{"formula": "EuAl2Si2 (P-3m1, Z = 1, powder, X-ray diffraction)", "source": "experimental", "volume of the conventional unit cell [Å³]": 109.9}
{"formula": "MnO2 (hollandite-type tetragonal, I4/m, Z = 8)", "source": "experimental", "volume of the conventional unit cell [Å³]": 272.9}
{"formula": "Tb2TeO2 (I4/mmm, Z = 2, diffraction)", "source": "experimental", "volume of the conventional unit cell [Å³]": 193.2}
{"formula": "CrB2 (P6/mmm, Z = 1, single crystal, single-crystal neutron diffraction)", "source": "experimental", "volume of the conventional unit cell [Å³]": 23.58}
{"formula": "LaAl3 (Ni3Sn type, P63/mmc, Z = 2, X-ray powder diffraction)", "source": "experimental", "volume of the conventional unit cell [Å³]": 177.7}
{"formula": "Gd3Al7Ag2 (R-3m, hexagonal axes, Z = 3, diffraction)", "source": "experimental", "volume of the conventional unit cell [Å³]": 708}
{"formula": "HgAl2Se4 (Fd-3m, Z = 8, diffraction)", "source": "experimental", "volume of the conventional unit cell [Å³]": 1253}
{"formula": "TmCd (Pm-3m, Z = 1)", "source": "experimental", "volume of the conventional unit cell [Å³]": 49.03}
{"formula": "Pr2CdNi2 (P4/mbm, Z = 2, diffraction)", "source": "experimental", "volume of the conventional unit cell [Å³]": 216}
{"formula": "MnCl2 (scacchite, R-3m, hexagonal axes, Z = 3, X-ray powder diffraction)", "source": "experimental", "volume of the conventional unit cell [Å³]": 206.6}
{"formula": "CeMg3 (Fm-3m, Z = 4)", "source": "experimental", "volume of the conventional unit cell [Å³]": 403.3}
{"formula": "CrSb (NiAs type, P63/mmc, 4 atoms per cell)", "source": "experimental", "volume of the conventional unit cell [Å³]": 80.02}
{"formula": "NbSe2 (CdI2 type, P-3m1, Z = 1, listed with 1050 C)", "source": "experimental", "volume of the conventional unit cell [Å³]": 67.88}
{"formula": "PbVO3Cl (Pnma, 24 atoms per cell, single crystal, 153 K, single-crystal X-ray diffraction)", "source": "experimental", "volume of the conventional unit cell [Å³]": 380}
{"formula": "CsCl (β (rock salt), Fm-3m, Z = 4, above 730 K)", "source": "experimental", "volume of the conventional unit cell [Å³]": 359.4}
{"formula": "CaTiO3 (E2_1 (perovskite type), Pm-3m, Z = 1)", "source": "experimental", "volume of the conventional unit cell [Å³]": 55.31}
{"formula": "RbFeF3 (cubic perovskite, Pm-3m, Z = 1)", "source": "experimental", "volume of the conventional unit cell [Å³]": 72.62}
{"formula": "DyCuPb (P63mc, Z = 2, X-ray diffraction)", "source": "experimental", "volume of the conventional unit cell [Å³]": 132.9}
{"formula": "Bi12GeO20 (I23, 66 atoms per cell, single crystal)", "source": "experimental", "volume of the conventional unit cell [Å³]": 1044}
{"formula": "C4H7N8NaO3 (P-1, Z = 2, 298 K, diffraction)", "source": "experimental", "volume of the conventional unit cell [Å³]": 471.7}
{"formula": "GdMo2Al4 (YbMo2Al4 type, I4/mmm, Z = 2)", "source": "experimental", "volume of the conventional unit cell [Å³]": 245.1}
{"formula": "LaOF (rhombohedral, R-3m, Z = 6, hexagonal axes)", "source": "experimental", "volume of the conventional unit cell [Å³]": 287.2}
{"formula": "Ta3AlC2 (P63/mmc, 12 atoms per cell, 293 K, diffraction)", "source": "experimental", "volume of the conventional unit cell [Å³]": 158.2}
{"formula": "Cu2S (β-chalcocite, P63/mmc, Z = 2, high-temperature phase, stable above 105 °C)", "source": "experimental", "volume of the conventional unit cell [Å³]": 92.08}
{"formula": "Pt2Si (Fe2P type, P-62m, 9 atoms per cell)", "source": "experimental", "volume of the conventional unit cell [Å³]": 128.3}
{"formula": "Co2Ta (α, MgZn2 type, P63/mmc, Z = 4, X-ray diffraction)", "source": "experimental", "volume of the conventional unit cell [Å³]": 156}
{"formula": "Rb2IrF6 (trigonal, P-3m1, Z = 1, powder, 295 K, synchrotron XRPD)", "source": "experimental", "volume of the conventional unit cell [Å³]": 148.5}
{"formula": "Er2Si2O7 (P21/c, Z = 2, diffraction)", "source": "experimental", "volume of the conventional unit cell [Å³]": 279.2}
{"formula": "C9H10NS (P-1, 42 atoms per cell, 298 K, diffraction)", "source": "experimental", "volume of the conventional unit cell [Å³]": 421.9}
{"formula": "FeCO3 (siderite, R-3c, hexagonal axes, Z = 6)", "source": "experimental", "volume of the conventional unit cell [Å³]": 298.3}
{"formula": "Cr2NiO4 (Fd-3m, 56 atoms per cell, 302 K, diffraction)", "source": "experimental", "volume of the conventional unit cell [Å³]": 573.7}
{"formula": "KClO4 (cubic, F-43m, Z = 4, 613 K, X-ray powder diffraction)", "source": "experimental", "volume of the conventional unit cell [Å³]": 422.7}